First-principles data

compound; space group; case; theory; remark; result; measured
tetragonal scandium rhodium iridium silicide ScRhIrSi2; I-4m2; -; r2SCAN; -; "per-atom electron population of the occupied Si(3p) states 2.9; centre of gravity of the occupied Si 3p states with respect to the Fermi energy -4.52 eV"; -
Hf2TiSe3Te3; P3m1; -; HSE12s; doubtful: the average over energy may be far from the value at the Fermi level itself, and can even change the other way; N(E) within ~0.2 eV of EF 0.168 states/eV per atom; -
Ti9Zn3CN2; P-3m1; -; r2SCAN; -; formation energy per atom -0.86 eV per atom; -
rhombohedral lanthanum aluminate (0001) contacted by palladium ditelluride (0001); -; -; r2SCAN+rVV10 with HSE06 band edges; this method failed a lab check: a barrier's change between two metals on one substrate; "Schottky barrier to the conduction band 2.55 eV; Schottky barrier to the valence band 2.69 eV"; -
YAP (YAlO3); -; Al_Y, in the growth limit that most favours this defect; r2SCAN with HSE06 band edges; -; "formation energy at the VBM for charge state +2 0.81 eV; formation energy at the VBM for charge state +1 1.28 eV; formation energy at the VBM for charge state 0 2.46 eV; formation energy at the VBM for charge state -1 8.62 eV; formation energy at the VBM for charge state -2 14.93 eV"; -
hexagonal titanium germanide TiGe2; P6_222; -; PBEsol; -; volume 15.5 A^3/atom; TiGe2 (Fddd): volume 15.97 Å³/atom (diffraction)
monoclinic intermetallic Co3AlNi4; P2/m; with the lattice vectors of Co3CuNi4; HSE06; -; calculated band gap 0.00 eV; -
tetragonal nickel gallium silicide Ni7GaSi2; I4/mmm; -; r2SCAN; -; "σ_abs/V for a small spherical nanoparticle in water at λ = 400–700 nm 21 μm²/μm³; σ_abs/V for a small spherical nanoparticle in water at λ = 700–1350 nm 3.9 μm²/μm³"; -